With r²SCAN+rVV10, we obtain for AsCsLi4PRb (space group Pmm2) an average volume per atom of 24.7 Å^3/atom.

With r²SCAN, we obtain for the Y-Sc-Ru compound YSc2Ru (space group Cmcm) an average volume per atom of 23.1 Å^3/atom.

With r²SCAN, we obtain for W4PdGaS8 (space group F-43m) an average volume per atom of 18.2 Å^3/atom.

With r²SCAN+rVV10, we obtain for the Mg-In compound MgIn4 (space group P-3m1) an average volume per atom of 24.6 Å^3/atom.

Calculations on the Sr-Pt-Ga compound Sr3Pt7Ga2 (space group R-3m) with r²SCAN yield an average volume per atom of 19.2 Å^3/atom.

With HSE, we obtain for LiZr2N3 (space group Cmcm) an average volume per atom of 13.7 Å^3/atom.

Calculations on Ti6NiAs2 (space group P-62m) with SevenNet-l3i5 (machine-learned potential) yield an average volume per atom of 15.9 Å^3/atom.

With HSE, we obtain for magnesium cyanamide (space group R-3m) (-2% uniaxial strain along [0001]) an average volume per atom of 10.8 Å^3/atom.

With r²SCAN, we obtain for HfZrTi2V2Ru2 (space group P-4m2) an average volume per atom of 16.5 Å^3/atom.

When AgGaSe2 (I-42d) is measured, the volume is 24.42 Å³/atom (diffraction). With GGA-PBEsol, we obtain for AgGaSe2 (space group Amm2) an average volume per atom of 21.6 Å^3/atom.

Calculations on the Sc-Ni-Al compound ScNiAl5 (space group P4/mmm) with r²SCAN yield an average volume per atom of 16.1 Å^3/atom.

Calculations on the Sc-Co-Ir compound Sc5Co2Ir (space group I4/mcm) with r²SCAN yield an average volume per atom of 18.4 Å^3/atom.

With r²SCAN, we obtain for GeLa2Ni2P (space group P-6m2) an average volume per atom of 20.2 Å^3/atom.

In experiments on C2CaO6Sr (Pmc21), the volume is 12.24 Å³/atom (diffraction). With BLYP, we obtain for C2CaO6Sr (space group R-3) an average volume per atom of 14.0 Å^3/atom.

With r²SCAN, we obtain for the Re-Be compound ReBe22 (space group Fd-3m) an average volume per atom of 8.2 Å^3/atom.

Calculations on BaLuAuS2Te (space group Cmcm) with PET-MAD-S 1.6+D3(BJ) (machine-learned potential) yield an average volume per atom of 26.7 Å^3/atom.

With r²SCAN, we obtain for Li6AsBi (space group P-6m2) an average volume per atom of 18.3 Å^3/atom.

With r²SCAN+rVV10, we obtain for the La-Pd-Bi compound LaPd2Bi2 (space group P21/m) an average volume per atom of 24.5 Å^3/atom.

Calculations on the Sr-Ni-Cu-Zn compound SrNiCuZn (space group R3m) with r²SCAN yield an average volume per atom of 19.9 Å^3/atom.

With r²SCAN, we obtain for C4HfNbTaW (space group Cm) (-1.5% uniaxial strain along [001]) an average volume per atom of 11.1 Å^3/atom.

Calculations on MoNi3Pd4 (space group P-4m2) with EAM (force field) yield an average volume per atom of 13.9 Å^3/atom.

With GGA-PBEsol, we obtain for the V-Co-Al compound VCo3Al2 (space group P4/mmm) an average volume per atom of 11.4 Å^3/atom.

Calculations on LaNi4Ge2 (space group I4/mcm) with r²SCAN yield an average volume per atom of 14.6 Å^3/atom.

Calculations on F6H3OV (space group P-1) with r²SCAN+rVV10 yield an average volume per atom of 9.9 Å^3/atom.

With r²SCAN+rVV10, we obtain for FrCeCdTe3 (space group Cmcm) an average volume per atom of 39.7 Å^3/atom.

Calculations on niobium tin gold carbide (Nb8Sn3AuC4) (space group Imm2) (at 1.5 GPa) with r²SCAN yield an average volume per atom of 15.5 Å^3/atom.

Calculations on AuHfTiO5 (space group Cmm2) with r²SCAN+U yield an average volume per atom of 12.8 Å^3/atom.

Calculations on B3 beryllium sulfide with HSE06+D3 yield an average volume per atom of 13.8 Å^3/atom.

Calculations on AsO4TlZn (space group P21) with r²SCAN yield an average volume per atom of 16.1 Å^3/atom.

When unstrained ZnSe (F-43m) is measured, the volume is 22.55 Å³/atom (diffraction). Calculations on zinc selenide (+4.5% uniaxial strain along [110]) with r²SCAN+D3(BJ) yield an average volume per atom of 22.6 Å^3/atom.

With PET-OMat-S (machine-learned potential), we obtain for indium gallium selenide (InGa2Se4) (space group P-42m) (+1.2% biaxial strain in the (100) plane) an average volume per atom of 29.5 Å^3/atom.

Calculations on the Ti-V compound Ti4V (space group I4/m) with GGA-PBEsol yield an average volume per atom of 15.8 Å^3/atom.